Simulation summary

Compound  Space group  System  Functional  Remark  Result  measured
K2MgF4  I4/mmm  -  r2SCAN+rVV10  -  total (electronic + ionic) dielectric constant 5.7  -
zincite (ZnO)  -  ε_[0001] = +0.75%, uniaxial  PBE0@PBE  -  calculated band-gap energy 3.30 eV  unstrained ZnO (P63mc): band gap 3.2 eV (bulk)
CuK3O2  I4/mmm  -  HSE06  -  calculated band-gap energy 2.74 eV  -
Ni8Nb3  C2/m  -  PBE  -  average volume per atom 12.6 Å³/atom  -
CuSe2Br  P21/c  -  r2SCAN+rVV10  -  electric field gradient Vzz at the Br site -14.06 10²¹ V/m²; ηQ(Br) 0.79; nuclear quadrupole resonance frequency of ⁷⁹Br 57.6 MHz; ⁷⁹Br nuclear quadrupole coupling constant 104.9 MHz  -
Be2Sc3Si2As  P-6m2  -  phonons alone in r2SCAN, at 300 K  -  electron MFP at 300 K from r²SCAN 14.1 nm  -
InKSe2  R-3m  -  HSE06  -  calculated minimum direct band gap 2.16 eV  InKSe2 (C2/c): optical gap 2.71 eV (at an unstated temperature, from a Tauc plot of absorption, on a film)
NaLiZnBr4  Pna21  -  r2SCAN  -  ε∞ 2.83  -
SnLuKO4  P2_1/c  -  HSE06  -  calculated band-gap energy 4.07 eV  -
W2TaMo  P4/mmm  -  PBE  -  ΘD (elastic) 353.7 K  -
Ca3SrSb2O  Imm2  -  r2SCAN  -  E_form -1.79 eV atom⁻¹  -
La2Sr5O4F8  P-1  spin polarisation off  r2SCAN+rVV10  -  E_form -3.92 eV atom⁻¹  -
Al2SrGe2  P-3m1  using the CaAl2Ge2 cell parameters  PBEsol  -  ab-plane electron-phonon resistivity at 300 K 36.83 μΩ-cm; ρc (phonon-limited, 300 K) 69.52 μΩ-cm; electron-phonon coupling strength λ 0.195; conduction-electron mean free path at 300 K 14.89 nm  -
Hf3N4  C2/m  -  r2SCAN, from the elastic constants  -  vL (polycrystal) 5.97 km s⁻¹; S-wave velocity VS of the polycrystalline aggregate 3.49 km s⁻¹; Debye temperature θD calculated from elastic constants 485 K  -
BN  Fmm2  freestanding sheet, 2-layer slab  optB88-vdW  -  cleaving energy 0.45 J/m²  -
FeVO5P  C2/c  -  r2SCAN+U  -  maximum local magnetic moment 3.51 μB  -
TiVHf2N4  I4/mmm  -  PET-OMat-S (machine-learned potential)  not the ground state  bulk modulus K 241 GPa  -
Bi2Pd  I4/mmm  -  r2SCAN  -  electrical resistivity at 300 K 40.2 μΩ-cm  -
YP  Fm-3m  -  PBEsol  -  electrical resistivity at 300 K 18.7 μΩ-cm  -
A15 V3Si  Pm-3n  -  r2SCAN  -  density ρ 5.87 g/cc; cohesion energy 5.18 eV atom⁻¹; D(EF) 1.21 per eV per atom  density 5.74 g/cm³ (cubic, theoretical density)
TaCrP  Pnma  -  r2SCAN  -  average volume per atom 13.4 Å³/atom  -
ZnMg3Sr2  P6_3/mmc  -  r2SCAN, for the best-conducting or the mean polarisation  -  ħω_p of the lowest plasmon (most conductive polarisation or polarisation average) 9.96 eV  -
TlF-II  -  -  DD-r2SCANH with spin-orbit coupling  -  smallest vertical gap relative to the band gap Eg, both from DD-r2SCANH 0.29 eV  -
Bi2Mg2LiFr  P-3m1  -  HSE06  -  calculated band-gap energy 0.93 eV  -
In2AsSeBr  Cmc2_1  -  r2SCAN  -  CBM effective mass 0.22 m0  -
AlPd2Hf  Fm-3m  using the HfCu2Al cell parameters  PBEsol  -  bulk modulus K 272 GPa  -
PbNi2Tb5  I4/mcm  H interstitial  r2SCAN  4f moments left out  binding energy of a single interstitial H atom 1.17 eV; lattice volume expansion due to a single hydrogen interstitial 0.4 Å3; change in total magnetic moment of the cell on adding one H atom -0.93 μB  -
K35F39  P2/m  -  r2SCAN+rVV10  -  average volume per atom 19.4 Å³/atom  -
ZnMgO2  P3m1  P3m1 atomic arrangement with 17% mixed pairs  PBE  -  E_form -2.05 eV atom⁻¹  -
CaLiAs  Pnma  temperature: 300  Boltzmann equation in r2SCAN  -  average lattice thermal conductivity at 300 K from the Boltzmann transport equation with r2SCAN 5.36 W/m·K; relative coherence contribution to the lattice thermal conductivity at 300 K (BTE, r2SCAN) 3 %  -
CoPt2Ni2  Imm2  (010) surface, 7.2 Å film  r2SCAN  -  work function 5.08 eV  -
cubic CaF2  -  -  PET-MAD-S 1.6 (machine-learned potential)  -  average κL at 300 K 8.788 W/m·K; average κL at 300 K (isotopically pure) 8.828 W/m·K  thermal conductivity 9.7 W/(m K) (fluorite, 300 K)